Calculated properties

HSE06 hybrid DFT gives KCo(SeO4)2 (C2/m) a maximum absolute site-projected moment within Co spheres of 3.14 μ_B. HSE06 hybrid DFT predicts that O4TiV (Cmmm) has a maximum absolute site-projected moment within V spheres of 0.82 μ_B. HSE06 hybrid DFT predicts that pyrochlore iridate Nd2Ir2O7 (remark: 4f moments left out) has a maximum absolute site-projected moment within Ir spheres of 0.52 μ_B. In the lab, it shows an ordered moment of 0.34 μB (pyrochlore, powder, for Ir). HSE06 hybrid DFT predicts that NiTeO4 (Imma) has a maximum absolute site-projected moment within Ni spheres of 1.70 μ_B. HSE06 hybrid DFT gives LuMn2O5 (Pbam) a maximum absolute site-projected moment within Mn spheres of 3.27 μ_B. HSE06 hybrid DFT predicts that AgO8Ru2Sr (C2/m) has a maximum absolute site-projected moment within Ru spheres of 0.63 μ_B and a maximum absolute site-projected moment within O spheres of 0.18 μ_B. HSE06 hybrid DFT predicts that F4In2Mn (I4/mmm) has a maximum absolute site-projected moment within Mn spheres of 4.25 μ_B. HSE06 hybrid DFT gives F3Mn8O13 (Pm) a maximum absolute site-projected moment within Mn spheres of 3.31 μ_B and a maximum absolute site-projected moment within O spheres of 0.20 μ_B. HSE06 hybrid DFT gives kremersite ((NH4)2FeCl5·H2O) a maximum absolute site-projected moment within Fe spheres of 4.00 μ_B and a maximum absolute site-projected moment within Cl spheres of 0.14 μ_B. Experiment gives (NH4)2FeCl5(H2O) (P21/c) an ordered moment of 3.8 μB (single crystal, for Fe, 2 K, incommensurate cycloidal structure, zero field, neutron diffraction). HSE06 hybrid DFT gives CdF6Pa (Fm-3m) a maximum absolute site-projected moment within Pa spheres of 0.79 μ_B. HSE06 hybrid DFT predicts that K3CuNi2F9 (C2/m) has a maximum absolute site-projected moment within Ni spheres of 1.74 μ_B and a maximum absolute site-projected moment within Cu spheres of 0.82 μ_B. HSE06 hybrid DFT predicts that O10P2Ti2V (P21/c) has a maximum absolute site-projected moment within V spheres of 2.15 μ_B.